Computed values

At the HSE level, a Sc–Cl defect pair (Sc_Zr–Cl_O) in monoclinic zirconium oxide (remark: the host may rearrange around Cl_O–Sc_Zr(+4); shallow levels aren't counted) shows a most positive stable net charge of 4 e.

According to r2SCAN+U, MgVSi2O6 in C2/c (at 600 K) has a phonon frequency at which cumulative κ_lat reaches 50% of the total of 91 1/cm and a phonon frequency at which cumulative κ_lat reaches 90% of the total of 321 1/cm.

At the r2SCAN+rVV10 level, Fd3̄m carbon(100) on P2₁ HZO(001) [ferroelectric hafnia (100)] shows an ideal work of separation of 2.91 J/m2, a minimum atom–atom distance between film and substrate of 1.43 Å and an interface dipole Δ of 1.44 eV.

At the r²SCAN level, La₃O₄Te in P4/mmm shows a L* (CIELAB colour) of 29, a CIELAB a* of 10, a b* value of -10 and a CIELAB chroma of 14.

According to HSE, C on O's site in Pb(OH)I in Pnma (remark: further charges may be stable) has a (+/0) donor level above the valence band of 1.80 eV, a (+/0) donor level below the conduction band of 1.89 eV, a (0/2-) transition level above the valence band of 2.05 eV and a (0/2-) transition level below the conduction band of 1.63 eV.

According to r2SCAN+rVV10, Cs₅Sb₈ in P2₁/c has a hull distance of 2 meV/atom, a cohesive energy Ec of 2.52 eV atom⁻¹, a mass density of 4.77 g/cm³ and a spin-orbit-corrected formation energy per atom of -0.504 eV atom⁻¹.

According to r²SCAN, La₂Pt₂Zn₃ in C2/m has a zinc 3d occupation number per atom of 10 and a normalized first moment of the occupied Zn 3d projected density of states about EF of -7.42 eV.

According to GGA-PBEsol, magnesium sulphate (MgSO₄) in F4̄3m has an atomic volume of 19.8 Å³ per atom. Experimentally, MgSO4 (Pnma) has a volume of 11.35 Å³/atom (293 K, diffraction).

According to r²SCAN, Zr₃S₂ (202̄1) in P6₃/mmc has a work function of 4.05 eV.

At the DFT-LDA level, Si₂Te₃S in C2 (remark: doubtful: it includes the strain energy of another functional's geometry) shows a mixing enthalpy with respect to I4̄2d SiS₂ and I4̄2d SiTe₂ of 23.14 meV/atom.

At the r2SCAN+D3(BJ) level, NbVI₆ in P3̄1m (-0.75% uniaxial strain along [11-20]) shows a net spin moment of 0.25 μB per atom.

At the HSE level, Zn substituting for Ge (site 1 of 2) in Ti2Ge in P31m (1 in 9) shows a ΔE_sub of 2.39 eV.